r2SCAN+rVV10 predicts that Ba₂InS₆Ta (space group P2₁/c) has a hydrostatic pressure coefficient of the energy gap of 25.5 meV/GPa, a computed band gap volume deformation potential of -1.89 eV and a bulk modulus under hydrostatic loading of 74.0 GPa.

DFT-r2SCAN predicts that Ni5Cu5Zn2 (space group C2/m) has an average Bader charge of Ni of -0.10 e, an average Bader charge of Cu of 0.00 e and an average Bader charge of Zn of 0.26 e.

DFT-HSE06 gives ceria (CeO2) (space group Fm-3m) (+1% biaxial strain in the (111) plane) a volume of 13.2 A^3/atom. Experimentally, unstrained CeO2 (Fm-3m) has a volume of 13.20 Å³/atom (diffraction).

DFT-HSE06 gives Na₂Ni₂PaS₄ (space group C2/m) a largest absolute integrated magnetization in any Ni atomic sphere of 0.59 Bohr magnetons.

HSE06 + SOC gives electrons in Ba3SrO4 (space group Pm-3m) a (S²σ/τ)_max at T = 300 K of 11 ×10¹⁰ W/(m K² s), a (S²σ/τ)_max at T = 600 K of 30 ×10¹⁰ W/(m K² s) and a (S²σ/τ)_max at T = 900 K of 55 ×10¹⁰ W/(m K² s).

DFT (LDA) predicts that Co₂Ga₂HfIr₂Ti (space group P4̄m2) (remark: doubtful: it relaxed to a cell whose proportions differ from the given one's by over 8%) has a density of states within about 0.2 eV of the Fermi energy of 0.308 states/eV per atom and a largest single-site spin moment (m_max) of 0.000 Bohr magnetons.

r2SCAN+rVV10 gives S₄SnThTl₂ (space group P2/m) an average Bader charge of Tl of 0.60 e, an average Bader charge of Th of 2.32 e, an average Bader charge of Sn of 1.09 e and an average Bader charge of S of -1.15 e.

DFT-PBEsol predicts that AgMg₂Ni (space group Fm3̄m) has a lowest ω_opt(Γ) (< 0 if imaginary) of 105.6 cm^-1, an electron-phonon mass enhancement parameter λ of 0.221 and an electron mean free path (EMFP) at 300 K of 18.18 nm.

r2SCAN with HSE06 band edges gives chlorine at the oxygen position (Cl_O) in B₃FMg₅O₉ (space group Pnma) (Wyckoff 8d, x = 0.01, y = 0.14, z = 0.81, optimal growth conditions for forming this defect) a formation energy at the VBM for charge state +1 of -1.48 eV, a formation energy at the VBM for charge state 0 of 3.92 eV and a formation energy at the VBM for charge state -1 of 8.75 eV.

DFT-r2SCAN gives Ba₂CaNiSr (space group P4/mmm) a nearest-neighbour Ca–Ni distance of 2.94 Å, a nearest-neighbour Ba–Ni distance of 3.08 Å and a nearest-neighbour Ba–Sr distance of 4.26 Å.

DFT-HSE06 gives Ba₆SSe₃Te₂ (space group C2/m) a mean Te–neighbor distance (6 nearest neighbors) of 3.425 Å and a mean S–neighbor distance (6 nearest neighbors) of 3.267 Å.

DFT-r2SCAN gives Cu₂HgS₄Si (space group Pmn2₁) a zz component of the Cu electric-field-gradient tensor in its principal axis system of 1.27 ×10²¹ V/m², a η of the EFG at Cu of 0.51, a modulus of the copper nuclear quadrupole coupling e²Qq/h of 6.76 MHz, a maximum copper nuclear quadrupole resonance (NQR) frequency of 3.52 MHz and a zz component of the Si electric-field-gradient tensor in its principal axis system of 0.184 ×10²¹ V/m².

DFT-r2SCAN predicts that AuGaSTe (space group Pna2₁) has a compression modulus of 40 GPa.

DFT-r2SCAN gives AuNa₃O₂ (space group P4₂/mnm) a specific heat at constant volume at 298 K of 0.437 J/g·K.

DFT (LDA) predicts that Hf2TeSeH2Br2 (space group Pm) (remark: doubtful: it includes the strain energy of another functional's geometry) has a heat of formation of -1.23 eV/atom.

DFT-r2SCAN gives AuGaLa₂ (space group Amm2) a per-atom electron population of the occupied Ga(4s) states of 1.2, an occupied Ga 4s band center relative to the Fermi level of -5.83 eV, a per-atom electron population of the occupied Ga(4p) states of 2.3 and an occupied Ga 4p band center relative to the Fermi level of -1.32 eV.